Calculated properties

| Compound | Symmetry | System | Functional | Remark | Result | experimental value |
|---|---|---|---|---|---|---|
| GaRhO3(10-14) slab | R-3, #148 | outermost layer O, subsurface 2 O | r²SCAN | - | shift of the outer O atoms toward the vacuum, relative to the slab midplane -0.10 Å | - |
| Ca2AlAsO6 | Fm-3m, #225 | - | LDA (VWN) | doubtful | mh* (harmonic average over directions) 0.912 mₑ | - |
| Rb2Cr2O7 | C2/c, #15 | - | r²SCAN | - | rigidity modulus 9.1 GPa; Young's modulus E 23.7 GPa; Poisson ratio (ν) 0.30; density 3.29 g cm⁻³; bulk modulus of elasticity 19.4 GPa; universal anisotropy factor AU 2.0 | Rb2Cr2O7 (triclinic, P-1): density 3.125 g/cm³ |
| KMn3FeO8 | Cm, #8 | - | r²SCAN+U | - | formation energy relative to the convex hull 0.0 meV/atom; density 4.60 g cm⁻³ | - |
| MgGeF6(0001) slab | R-3, #148 | outermost layer half a layer of Mg, subsurface 3 F | r²SCAN | - | occupied surface-state energy referenced to the valence band top 1.23 eV; directionally averaged tensile surface stress 0.2 N/m | - |
| beta-GaSe | P6_3/mmc, #194 | under uniaxial strain of -1% in the [0001] direction | B3LYP | - | calculated band gap 2.1 eV | unstrained GaSe (P63/mmc): band gap 2.01 eV (295 K, photoluminescence peak) |
| PdSiSe | Pca2_1, #29 | - | r²SCAN | - | electron effective mass along [001] 0.12 mₑ; electron effective mass me* along the a direction 0.14 mₑ; effective mass of electrons along the crystallographic b axis 0.18 mₑ | - |
| Er3Ru4Al12 | P6_3/mmc, #194 | - | r²SCAN | 4f moments left out; the magnetic order is undecided | net magnetic moment μ 0.0 μ_B/atom | - |